We ran r2SCAN+U on K2Fe(SO4)F3 (space group Pbcn) and found that its isochoric molar heat capacity at 50 K is 56 J/(mol K), its isochoric molar heat capacity at 100 K is 116 J/(mol K), its isochoric molar heat capacity at 200 K is 177 J/(mol K), its isochoric molar heat capacity at 298 K is 209 J/(mol K), its isochoric molar heat capacity at 600 K is 250 J/(mol K) and its isochoric molar heat capacity at 1000 K is 264 J/(mol K). When Al8SbAs7 (space group F-43m) is calculated with DFT (r2SCAN), the isochoric molar heat capacity at 50 K is 83 J/(mol K), the isochoric molar heat capacity at 100 K is 187 J/(mol K), the isochoric molar heat capacity at 200 K is 309 J/(mol K), the isochoric molar heat capacity at 298 K is 352 J/(mol K), the isochoric molar heat capacity at 600 K is 387 J/(mol K) and the isochoric molar heat capacity at 1000 K is 395 J/(mol K). When BiI<sub>3</sub> (space group P-31m) is calculated with r2SCAN+rVV10, the isochoric molar heat capacity at 50 K is 69.2 J/(mol K), the isochoric molar heat capacity at 100 K is 89.6 J/(mol K), the isochoric molar heat capacity at 200 K is 97.2 J/(mol K), the isochoric molar heat capacity at 298 K is 98.4 J/(mol K), the isochoric molar heat capacity at 600 K is 99.6 J/(mol K) and the isochoric molar heat capacity at 1000 K is 99.6 J/(mol K). Experiment gives BiI3 (trigonal, D0_5 type, R-3) a heat capacity of 105.9 J/(mol K) (298.15 K). When SnP2Se3S3 (space group R3) is calculated with r2SCAN+rVV10, the isochoric molar heat capacity at 50 K is 63.9 J/(mol K), the isochoric molar heat capacity at 100 K is 121.5 J/(mol K), the isochoric molar heat capacity at 200 K is 175.5 J/(mol K), the isochoric molar heat capacity at 298 K is 197.1 J/(mol K), the isochoric molar heat capacity at 600 K is 216.9 J/(mol K) and the isochoric molar heat capacity at 1000 K is 221.4 J/(mol K). We ran r2SCAN+rVV10 on SrCuSb (space group P63/mmc) and found that its isochoric molar heat capacity at 50 K is 33.3 J/(mol K), its isochoric molar heat capacity at 100 K is 58.5 J/(mol K), its isochoric molar heat capacity at 200 K is 69.9 J/(mol K), its isochoric molar heat capacity at 298 K is 72.6 J/(mol K), its isochoric molar heat capacity at 600 K is 74.4 J/(mol K) and its isochoric molar heat capacity at 1000 K is 74.7 J/(mol K). We ran DFT (r2SCAN) on SrGaAlS<sub>4</sub> (space group P4/nbm) and found that its isochoric molar heat capacity at 50 K is 39.9 J/(mol K), its isochoric molar heat capacity at 100 K is 87.5 J/(mol K), its isochoric molar heat capacity at 200 K is 135.8 J/(mol K), its isochoric molar heat capacity at 298 K is 154.0 J/(mol K), its isochoric molar heat capacity at 600 K is 168.7 J/(mol K) and its isochoric molar heat capacity at 1000 K is 172.2 J/(mol K). We ran DFT (r2SCAN) on Ba<sub>5</sub>Dy<sub>8</sub>Zn<sub>4</sub>O<sub>21</sub> (space group I4/m) and found that its isochoric molar heat capacity at 50 K is 175 J/(mol K), its isochoric molar heat capacity at 100 K is 407 J/(mol K), its isochoric molar heat capacity at 200 K is 684 J/(mol K), its isochoric molar heat capacity at 298 K is 802 J/(mol K), its isochoric molar heat capacity at 600 K is 904 J/(mol K) and its isochoric molar heat capacity at 1000 K is 931 J/(mol K). When NaLi3GeO4 (space group I41/a) is calculated with DFT (r2SCAN), the isochoric molar heat capacity at 50 K is 20.7 J/(mol K), the isochoric molar heat capacity at 100 K is 63.0 J/(mol K), the isochoric molar heat capacity at 200 K is 128.7 J/(mol K), the isochoric molar heat capacity at 298 K is 165.6 J/(mol K), the isochoric molar heat capacity at 600 K is 205.2 J/(mol K) and the isochoric molar heat capacity at 1000 K is 216.9 J/(mol K). When wurtsalt ZnZrN2 (space group P3m1) is calculated with DFT (r2SCAN), the isochoric molar heat capacity at 50 K is 13.6 J/(mol K), the isochoric molar heat capacity at 100 K is 34.0 J/(mol K), the isochoric molar heat capacity at 200 K is 62.4 J/(mol K), the isochoric molar heat capacity at 298 K is 77.6 J/(mol K), the isochoric molar heat capacity at 600 K is 93.2 J/(mol K) and the isochoric molar heat capacity at 1000 K is 97.2 J/(mol K). We ran r2SCAN+rVV10 on Ba<sub>2</sub>ZnS<sub>3</sub> (space group Pnma) and found that its isochoric molar heat capacity at 50 K is 49.8 J/(mol K), its isochoric molar heat capacity at 100 K is 97.8 J/(mol K), its isochoric molar heat capacity at 200 K is 132.0 J/(mol K), its isochoric molar heat capacity at 298 K is 141.0 J/(mol K), its isochoric molar heat capacity at 600 K is 147.6 J/(mol K) and its isochoric molar heat capacity at 1000 K is 148.8 J/(mol K). We ran DFT (r2SCAN) on zinc-blende CdO and found that its isochoric molar heat capacity at 50 K is 14.2 J/(mol K), its isochoric molar heat capacity at 100 K is 23.4 J/(mol K), its isochoric molar heat capacity at 200 K is 36.4 J/(mol K), its isochoric molar heat capacity at 298 K is 42.4 J/(mol K), its isochoric molar heat capacity at 600 K is 47.8 J/(mol K) and its isochoric molar heat capacity at 1000 K is 49.2 J/(mol K). Experiment gives CdO (Fm-3m) a heat capacity of 43.4 J/(mol K) (298.15 K, evaluated compilation). When Sr<sub>2</sub>TiO(PO<sub>4</sub>)<sub>2</sub> (space group Cc) is calculated with DFT (r2SCAN), the isochoric molar heat capacity at 50 K is 39 J/(mol K), the isochoric molar heat capacity at 100 K is 105 J/(mol K), the isochoric molar heat capacity at 200 K is 190 J/(mol K), the isochoric molar heat capacity at 298 K is 239 J/(mol K), the isochoric molar heat capacity at 600 K is 308 J/(mol K) and the isochoric molar heat capacity at 1000 K is 332 J/(mol K).